First-principles data

| Crystal | Symmetry | System | Functional | Remark | Result | experimental value |
|---|---|---|---|---|---|---|
| Pt4RhTa | C2/m, No. 12 | - | DFT-r2SCAN | - | 5d-projected local density of states at the Fermi level per eV per tantalum atom 0.45; 4d-projected local density of states at the Fermi level per eV per rhodium atom 1.54; 5d-projected local density of states at the Fermi level per eV per platinum atom 0.57 | - |
| C10H8I3N2Sb | P-1 | - | r2SCAN+rVV10 | - | volume 15.0 Å^3/atom | volume = 15.10 Å³/atom (100 K, diffraction) |
| LaV2O9I | Pbcm, No. 57 | Mg atom occupying a La lattice site (Mg_La), at the chemical potentials of the host's decomposition phases | r2SCAN with HSE06 band edges | further charges may be stable | defect formation energy at mid-gap 1.46 eV | - |
| Ir4GeSi3 | Pm, No. 6 | - | DFT-r2SCAN | - | average Bader volume of Ir 19.1 Å³; average Bader volume of Ge 12.2 Å³; average Bader volume of Si 9.2 Å³ | - |
| VSrNa2Cl6 | R3, No. 146 | - | r2SCAN+U+rVV10 | - | E_hull 57 meV atom⁻¹; crystallographic density D_x 2.64 g/cm^3 | - |
| monoclinic disilver telluride | - | - | r2SCAN with spin–orbit coupling | The undoped crystal's own electrons and holes change the coefficient by 10 μV/K or more up to 10²⁰ per cm³ at 300 K, up to 10²⁰ at 600 K and up to 10²⁰ at 900 K, and the second set's often at heavier doping and lower temperature too. Those values hang on the overlap, and on giving electrons and holes the same relaxation time. r2SCAN can close a real gap. HSE06 gives these bands a gap of 0.03 eV | undoped electrical conductivity over relaxation time along the best-conducting direction at 300 K 5.4 ×10¹⁸ per Ω m s; undoped electrical conductivity over relaxation time along the best-conducting direction at 600 K 9.3 ×10¹⁸ per Ω m s; undoped electrical conductivity over relaxation time along the best-conducting direction at 900 K 14 ×10¹⁸ per Ω m s; undoped electrical conductivity normalised by relaxation time τ (second principal axis, 300 K) 2.2 ×10¹⁸ per Ω m s; undoped electrical conductivity normalised by relaxation time τ (second principal axis, 600 K) 4.7 ×10¹⁸ per Ω m s; undoped electrical conductivity normalised by relaxation time τ (second principal axis, 900 K) 7.6 ×10¹⁸ per Ω m s | - |
| rhombohedral samarium oxide fluoride | - | C atom occupying an O lattice site (CO), in the growth regime where the defect forms most readily | r2SCAN with HSE06 band edges | further charges may be stable | defect formation energy at mid-gap 3.88 eV | - |
| lithium dihydrogen arsenate | Pna21, No. 33 | - | DFT-r2SCAN | - | E_hull 5 meV atom⁻¹; energy of cohesion 4.02 eV/atom; crystallographic density D_x 2.72 g/cm^3 | - |
| In2Cu2SeS3 | C2, No. 5 | As atom occupying a Se lattice site (AsSe) | the study of a defect (r2SCAN, against HSE06's band edges) | - | defect formation energy at mid-gap under the most favorable growth conditions 0.81 eV; defect formation energy at mid-gap on the lowest-energy site under the most favorable growth conditions 0.81 eV | - |
| AlEuH5 | P212121, No. 19 | - | DFT-r2SCAN | - | electric field gradient V_zz at Eu -2.64 ×10²¹ V/m²; EFG asymmetry (Eu) 0.34; Eu quadrupolar coupling magnitude 57.6 MHz; maximum europium nuclear quadrupole resonance (NQR) frequency 16.9 MHz; electric field gradient V_zz at Al -1.95 ×10²¹ V/m²; EFG asymmetry (Al) 0.46 | - |
| C7H2BrCl2N | P21/c, No. 14 | - | r2SCAN with spin–orbit coupling | - | spin splitting of the valence band 0.00 meV; valence-band linear Rashba/Dresselhaus spin-splitting coefficient 0.00 eV Å; spin splitting of the conduction band 0.00 meV; conduction-band spin-splitting constant α 0.00 eV Å | - |
| Pb3Ge3S2Se2Te2 | Cm, No. 8 | constrained to the Sn3Ge3S2Se2Te2 lattice | GW (G0W0 from r2SCAN) | - | calculated E_g 0.64 eV | - |
| GaAu2Cu5 | I4/mmm, No. 139 | - | DFT-r2SCAN | - | density of states at the Fermi level 0.28 per eV per atom | - |
| TaHfC2 | R-3m, No. 166 | neutral interstitial H atom (H_i), 28-atom supercell, elemental reference states | DFT-r2SCAN | - | E_f 1.74 eV | - |
| Pb3Si5 | R3m, No. 160 | - | DFT (LDA) | - | volume 25.4 Å^3/atom | - |
| La2Ni2SbAs | P-6m2 | - | DFT-r2SCAN | - | mean ε2 over 800–2500 nm (interband only, no Drude term) 18 | - |